half-Heusler hafnium nickel stannide (F-43m) was studied in r2SCAN meta-GGA, where its band gap E_g neglecting spin-orbit coupling (r2SCAN) equals 0.50 eV. Measurements on it find a band gap of 0.49 eV (roughly, above 200 K, from the activation of conduction, on a single crystal).

Within r2SCAN meta-GGA, Br6K5Li (C2/m) is found to have a band gap E_g neglecting spin-orbit coupling (r2SCAN) of 5.07 eV.

C7H6BNO2 (P2_1/c) was studied in r2SCAN meta-GGA, where its band gap E_g neglecting spin-orbit coupling (r2SCAN) equals 3.66 eV.

C12H12ClCuN4O4S4 (P-1) was studied in r2SCAN meta-GGA, where its band gap E_g neglecting spin-orbit coupling (r2SCAN) equals 2.17 eV.

Within r2SCAN meta-GGA, LB4 (I4_1cd) is found to have a band gap E_g neglecting spin-orbit coupling (r2SCAN) of 6.58 eV. As measured, Li2B4O7 (I41cd) has an optical gap of 7.3 eV (absorption edge).

Within r2SCAN meta-GGA, potassium iodate (R3) is found to have a band gap E_g neglecting spin-orbit coupling (r2SCAN) of 3.37 eV. As measured, KIO3 (P1) has an optical gap of 4.02 eV (single crystal, 298 K, optical absorption edge).

Within r2SCAN meta-GGA, C10H12N2O4Zn (P2/c) is found to have a band gap E_g neglecting spin-orbit coupling (r2SCAN) of 3.69 eV.

Within r2SCAN meta-GGA, CsH9K2Mg3 (R-3m) is found to have a band gap E_g neglecting spin-orbit coupling (r2SCAN) of 3.27 eV.

ordered KBr0.2Cl0.8 (R-3m) was studied in r2SCAN meta-GGA, where its band gap E_g neglecting spin-orbit coupling (r2SCAN) equals 5.32 eV.

ordered Na0.5Li0.5AcTe2 (P2/m) was studied in r2SCAN meta-GGA, where its band gap E_g neglecting spin-orbit coupling (r2SCAN) equals 1.79 eV.

Within r2SCAN meta-GGA, Br6K2LaNa (P2_1/c) is found to have a band gap E_g neglecting spin-orbit coupling (r2SCAN) of 4.59 eV.

Within r2SCAN meta-GGA, AsCaOSc (Pmma) is found to have a band gap E_g neglecting spin-orbit coupling (r2SCAN) of 0.10 eV.

half-Heusler PbPdZr was studied in r2SCAN meta-GGA, where its band gap E_g neglecting spin-orbit coupling (r2SCAN) equals 0.44 eV.

Within r2SCAN meta-GGA, CuIO2Sr (Cmcm) is found to have a band gap E_g neglecting spin-orbit coupling (r2SCAN) of 0.12 eV.

ordered CsHg0.5Cd0.5Cl3 (Fm-3m) was studied in r2SCAN meta-GGA, where its band gap E_g neglecting spin-orbit coupling (r2SCAN) equals 1.07 eV.

Within r2SCAN meta-GGA, HPaSe2 (R3m) is found to have a band gap E_g neglecting spin-orbit coupling (r2SCAN) of 1.38 eV.